Computed values

r²SCAN, harmonic run on rhombohedral sodium metaborate (R-3c), element: Na finished: lowest Γ-point optical phonon frequency (r2SCAN, negative if imaginary) = 61 cm^-1, highest Γ-point phonon frequency without LO-TO splitting (r2SCAN) = 1582 cm^-1, lowest r2SCAN vibrational frequency among modes that double the unit cell (negative for an imaginary mode) = 62 cm^-1, r2SCAN most negative phonon frequency (0 if no imaginary modes) = 0 cm^-1, highest r2SCAN phonon frequency = 1589 cm^-1, average phonon frequency ⟨ω⟩ calculated with r2SCAN = 527 cm^-1
r²SCAN, harmonic run on LiScO2 (I41/amd) finished: lowest Γ-point optical phonon frequency (r2SCAN, negative if imaginary) = 150 cm^-1, highest Γ-point phonon frequency without LO-TO splitting (r2SCAN) = 524 cm^-1, lowest r2SCAN vibrational frequency among modes that double the unit cell (negative for an imaginary mode) = 111 cm^-1, r2SCAN most negative phonon frequency (0 if no imaginary modes) = 0 cm^-1, highest r2SCAN phonon frequency = 767 cm^-1, average phonon frequency ⟨ω⟩ calculated with r2SCAN = 363 cm^-1
r²SCAN, harmonic run on rhombohedral BaTiO3 (R3m) finished: lowest Γ-point optical phonon frequency (r2SCAN, negative if imaginary) = 170 cm^-1, highest Γ-point phonon frequency without LO-TO splitting (r2SCAN) = 541 cm^-1, lowest r2SCAN vibrational frequency among modes that double the unit cell (negative for an imaginary mode) = 99 cm^-1, r2SCAN most negative phonon frequency (0 if no imaginary modes) = 0 cm^-1, highest r2SCAN phonon frequency = 781 cm^-1, average phonon frequency ⟨ω⟩ calculated with r2SCAN = 321 cm^-1 [measured: highest zone-centre phonon 522 cm⁻¹ (single crystal, Raman scattering)]
r²SCAN+rVV10, harmonic run on orthorhombic caesium chloride (Amm2) finished: lowest Γ-point optical phonon frequency (r2SCAN, negative if imaginary) = -12 cm^-1, highest Γ-point phonon frequency without LO-TO splitting (r2SCAN) = 154 cm^-1, lowest r2SCAN vibrational frequency among modes that double the unit cell (negative for an imaginary mode) = -13 cm^-1, r2SCAN most negative phonon frequency (0 if no imaginary modes) = -13 cm^-1, highest r2SCAN phonon frequency = 172 cm^-1 [measured: CsCl (Pm-3m): highest zone-centre phonon 101 cm⁻¹ (film, far-infrared transmission)]
r²SCAN+rVV10, harmonic run on tetragonal ThRb2Br6 (I4/m) finished: lowest Γ-point optical phonon frequency (r2SCAN, negative if imaginary) = 19 cm^-1, highest Γ-point phonon frequency without LO-TO splitting (r2SCAN) = 191 cm^-1, lowest r2SCAN vibrational frequency among modes that double the unit cell (negative for an imaginary mode) = 9 cm^-1, r2SCAN most negative phonon frequency (0 if no imaginary modes) = 0 cm^-1, highest r2SCAN phonon frequency = 211 cm^-1, average phonon frequency ⟨ω⟩ calculated with r2SCAN = 84 cm^-1
r²SCAN, harmonic run on cubic RhCaH3 (Pm-3m), element: Rh finished: lowest Γ-point optical phonon frequency (r2SCAN, negative if imaginary) = 171 cm^-1, highest Γ-point phonon frequency without LO-TO splitting (r2SCAN) = 1243 cm^-1, lowest r2SCAN vibrational frequency among modes that double the unit cell (negative for an imaginary mode) = 105 cm^-1, r2SCAN most negative phonon frequency (0 if no imaginary modes) = 0 cm^-1, highest r2SCAN phonon frequency = 1429 cm^-1, average phonon frequency ⟨ω⟩ calculated with r2SCAN = 630 cm^-1
r²SCAN+rVV10, harmonic run on tetragonal Fr2TeI4Br2 (I4/mmm) finished: lowest Γ-point optical phonon frequency (r2SCAN, negative if imaginary) = 13 cm^-1, highest Γ-point phonon frequency without LO-TO splitting (r2SCAN) = 180 cm^-1, lowest r2SCAN vibrational frequency among modes that double the unit cell (negative for an imaginary mode) = 18 cm^-1, r2SCAN most negative phonon frequency (0 if no imaginary modes) = 0 cm^-1, highest r2SCAN phonon frequency = 204 cm^-1, average phonon frequency ⟨ω⟩ calculated with r2SCAN = 70 cm^-1